First-principles data

When electrons in B2 TiRu in Pm-3m is calculated with HSE06 + SOC, the 600 K Seebeck coefficient when doped to 1e+18 carriers per cubic centimeter is 4 uV/K, the 600 K Seebeck coefficient when doped to 1e+19 carriers per cubic centimeter is 4 uV/K, the 600 K Seebeck coefficient when doped to 1e+20 carriers per cubic centimeter is 3 uV/K and the 600 K Seebeck coefficient when doped to 1e+21 carriers per cubic centimeter is 2 uV/K. When electrons in Y2AgAuO4 in P-6m2, #187 is calculated with HSE06 + SOC, the highest power factor normalised by the relaxation time at 300 K is 6.4 ×10¹⁰ W/(m K² s), the highest power factor normalised by the relaxation time at 600 K is 17 ×10¹⁰ W/(m K² s) and the highest power factor normalised by the relaxation time at 900 K is 27 ×10¹⁰ W/(m K² s). When the point defect H_i in BeAs2 in C2/c, #15 is calculated with r²SCAN with HSE06 band edges (remark: further charges may be stable), the zero-phonon energy for hole capture at a centre of charge -1 is 0.63 eV, the Franck–Condon shift for hole capture at charge -1 is 0.13 eV, the mean phonon energy of the q → q + 1 hole-capture transition with q = -1 is 67 meV, the S (Huang–Rhys, lower bound) for h⁺ capture at q = -1 is 1.9, the classical barrier for nonradiative hole capture in charge state -1 is 0.48 eV and the luminescence band maximum for radiative capture of a hole by the defect with charge -1 is 0.50 eV. When δ-Pd2Al3 is calculated with r²SCAN, the relative change in cell parameter a (%) for a relative volume change of 1% is 0.36 and the relative change in cell parameter c (%) for a relative volume change of 1% is 0.28. When Mg4PdAu5 in P4/mmm is calculated with r²SCAN, the volume-normalised absorption cross-section of a small spherical particle in water over 400–700 nm is 17 μm²/μm³ and the volume-normalised absorption cross-section of a small spherical particle in water over 700–1350 nm is 2.4 μm²/μm³. When Ag3VS4 in Pmn2_1, #31 is calculated with r²SCAN + SOC (remark: The undoped crystal's own electrons and holes change the coefficient by 10 μV/K or more up to 10¹⁸ per cm³ at 600 K and up to 10¹⁹ at 900 K, and the second set's often at heavier doping and lower temperature too. Those values hang on the gap, and on giving electrons and holes the same relaxation time. r2SCAN usually makes a gap too narrow. HSE06 gives these bands a gap of 1.38 eV), the relaxation-time-normalized electrical conductivity of the undoped crystal parallel to the a axis at 600 K is 0.0041 ×10¹⁸ per Ω m s, the relaxation-time-normalized electrical conductivity of the undoped crystal parallel to the a axis at 900 K is 0.088 ×10¹⁸ per Ω m s, the intrinsic b-axis conductivity normalised by the relaxation time τ at 600 K is 0.0039 ×10¹⁸ per Ω m s, the intrinsic b-axis conductivity normalised by the relaxation time τ at 900 K is 0.073 ×10¹⁸ per Ω m s, the intrinsic σ/τ along c at 600 K is 0.0043 ×10¹⁸ per Ω m s and the intrinsic σ/τ along c at 900 K is 0.10 ×10¹⁸ per Ω m s. We ran r²SCAN on Ta8Fe in I4/mmm, #139 and found that its average Bader volume of Ta is 17.5 Å³ and its average Bader volume of Fe is 15.4 Å³. We ran r²SCAN+rVV10 with HSE06 band edges on I4/mmm Bi2O2Te(101) on P42/mnm MgF2(110) and found that its valence band discontinuity ΔEv (positive if higher in Bi2O2Te) is 7.55 eV. We ran r²SCAN shifted to the HSE06 gap + SOC on Zn3In2Te6 in R3 and found that its calculated absorption onset relative to the band gap is 0.14 eV, its direct absorption onset at α = 10 μm⁻¹ is 2.52 eV, its direct-transition absorption coefficient α(589 nm) is 3.9 per μm and its photovoltaic efficiency limit of a 0.5 μm film from direct optical transitions is 28.1 %. When V2AlC (P63/mmc) is measured, the formation enthalpy is -188.3 kJ/mol, or -0.4879 eV/atom (298 K, from measured equilibrium temperature). We ran vdW-DF on V2AlC MAX phase in P63/mmc (remark: doubtful: it includes the strain energy of another functional's geometry) and found that its formation energy is -0.55 eV per atom. We ran r²SCAN+rVV10 on Cu5Sn4Bi2 in P-3m1, #164 (remark: with spin-orbit coupling) and found that its formation energy with respect to competing phases is 54 meV/atom. When Sr3Pd2P4 in C2/m is calculated with r²SCAN, the elastic constant C11 is 122 GPa, the elastic constant C12 is 43.9 GPa, the elastic constant C13 is 51.7 GPa, the elastic constant C22 is 143 GPa, the elastic constant C23 is 49.0 GPa and the elastic constant C33 is 138 GPa. When Zr3Pt2AuAl3 in P-62m is calculated with r²SCAN (remark: metallic, and in good metals electrons carry most of the heat), the bulk/shear modulus ratio is 2.37, the longitudinal sound velocity is 5.05 km/s, the transverse sound velocity is 2.63 km/s, the mean sound speed is 2.94 km/s, the TD is 334 K and the κ_min is 0.83 W/m-K. We ran r²SCAN+rVV10 on Ba3Mg2Bi4 in C2/m, #12 and found that its magnetic moment is 0.00 μB per atom. We ran r²SCAN on Mg3B2N4 in Ccce, #68 and found that its formation energy is -1.08 eV per atom. We ran r²SCAN on HfNb4Ir5 in P4/mmm and found that its mean Bader effective charge QB of Hf is 1.63 e, its mean Bader effective charge QB of Nb is 1.25 e and its mean Bader effective charge QB of Ir is -1.33 e. We ran r²SCAN+U on Sr6BiFe(BO3)6 in R-3 and found that its magnitude of the B quadrupole coupling constant is 3.04 MHz and its maximum boron nuclear quadrupole resonance (NQR) frequency is 1.53 MHz. When Y2IrIn8 in P4/mmm is calculated with r²SCAN, the N_4d(EF) of Y in states/(eV·Y atom) is 0.46, the N_5d(EF) of Ir in states/(eV·Ir atom) is 0.38, the N_5s(EF) of In in states/(eV·In atom) is 0.083 and the N_5p(EF) of In in states/(eV·In atom) is 0.23. When Na2YOsO6 in P21/c is calculated with r²SCAN, the N_4d(EF) of Y in states/(eV·Y atom) is 0.22, the N_5d(EF) of Os in states/(eV·Os atom) is 1.50 and the N_2p(EF) of O in states/(eV·O atom) is 0.23. When La4Y3In4 in Immm, #71 is calculated with r²SCAN (remark: metallic, and in good metals electrons carry most of the heat), the bulk/shear modulus ratio is 1.97, the longitudinal sound velocity is 3.62 km/s, the transverse sound velocity is 1.99 km/s, the mean sound speed is 2.22 km/s, the TD is 210 K and the κ_min is 0.43 W/m-K. When GaTe on BiI3 is calculated with r²SCAN+rVV10, the Eb is 10.00 meV/Å^2, the van der Waals gap is 3.84 angstrom and the interlayer dipole step is -0.002 eV. When luzonite-type In3GaAs4(210) surface in P-43m, #215 (top layer a half layer of InGa, then As, from the bulk band edges) is calculated with HSE06, the surface ionization potential (IP) is 5.00 eV. When Rb5O2F in Cmcm, #63 is calculated with r²SCAN + SOC, the SOC-induced valence-band spin splitting is 0.00 meV, the valence-band spin-splitting strength αv is 0.00 eV Å, the spin splitting of the conduction band is 0.00 meV and the k-linear conduction-band spin-splitting coefficient is 0.00 eV Å. When Sc2Ag3Ge3 in Amm2, #38 is calculated with r²SCAN, the crystal density is 7.20 g cm⁻³, the formation energy with respect to competing phases is 70 meV/atom, the cohesion energy is 3.92 eV per atom and the electronic density of states at the Fermi level N(EF) is 0.42 per eV per atom.